DFT results

According to PBEsol+SOC, Ir4Mn (C2/m) (at 4 GPa) has a density of states N(E) averaged over approximately EF ± 0.4 eV of 0.950 states/eV per atom, a maximum site-projected spin moment of 2.122 μB and a magnitude of the largest atomic orbital magnetic moment of 0.091 μB.

At the GGA-PBEsol level, Co substituting for Ni in Ti2NiB2 (P4/mbm) (1 in 8) shows a density of states N(E) averaged over approximately EF ± 0.4 eV of 0.606 states/eV per atom.

According to optB86b-vdW, Cu2CdGeTe4 (P1) has a density of states N(E) averaged over approximately EF ± 0.4 eV of 0.369 states/eV per atom.

At the GGA-PBEsol level, Fe7Co (P4/mmm) shows a density of states N(E) averaged over approximately EF ± 0.4 eV of 0.864 states/eV per atom, a near-EF spin polarization of 23.98 % and a maximum site-projected spin moment of 2.402 μB.

According to OFR2, KAg2 (P63/mmc) has a density of states N(E) averaged over approximately EF ± 0.4 eV of 0.271 states/eV per atom.

According to HSE, Hf2ZrCN2 (Fmmm) has a density of states N(E) averaged over approximately EF ± 0.4 eV of 0.189 states/eV per atom.

According to GGA-PBEsol, Rh substituting for Ir in Ba2IrO6 (P63mc) (1 in 4) has a density of states N(E) averaged over approximately EF ± 0.4 eV of 0.611 states/eV per atom, a near-EF spin polarization of 1.75 %, a total spin magnetic moment of the cell of 0.668 μB and a maximum site-projected spin moment of 0.255 μB.

As measured, Fe3Ga (Fm-3m) has an ordered moment of 2.5 μB (for Fe). According to HSE, D019 Fe3Ga (P63/mmc) has a density of states N(E) averaged over approximately EF ± 0.4 eV of 0.372 states/eV per atom, a near-EF spin polarization of -33.12 % and a maximum site-projected spin moment of 3.081 μB.

According to WC, CrPd12 (Im-3) (remark: not the ground state) has a density of states N(E) averaged over approximately EF ± 0.4 eV of 1.438 states/eV per atom, a near-EF spin polarization of 20.67 % and a maximum site-projected spin moment of 1.687 μB.

At the HSE06+D3(BJ) level, CaSn2Cd3O6 (P4mm) shows a density of states N(E) averaged over approximately EF ± 0.4 eV of 0.052 states/eV per atom.

At the rev-vdW-DF2 level, Sb substituting for Te (site 1 of 2) in Pt5S2Se6Te2 (P1) (1 in 4) shows a density of states N(E) averaged over approximately EF ± 0.4 eV of 0.254 states/eV per atom.

According to GGA-PBEsol, TiRu2Ni (P4/mmm) has a density of states N(E) averaged over approximately EF ± 0.4 eV of 0.961 states/eV per atom.

At the SOGGA11 level, Li substituting for Mg in Mg2Pt9Ag (P4/mmm) (1 in 4) shows a density of states N(E) averaged over approximately EF ± 0.4 eV of 0.764 states/eV per atom.

At the r²SCAN level, O substituting for C (next to 6 V) in Nb5V3C3N5 (P3m1) (16.7% O) shows a density of states N(E) averaged over approximately EF ± 0.4 eV of 0.445 states/eV per atom.

According to GGA-PBEsol, Ni substituting for Cu (site 3 of 3) in Sr2Cu4AlGe3 (C222) (1 in 12) has a density of states N(E) averaged over approximately EF ± 0.4 eV of 0.424 states/eV per atom.

According to HSE, Sr3In11 (C2/m) has a density of states N(E) averaged over approximately EF ± 0.4 eV of 0.341 states/eV per atom.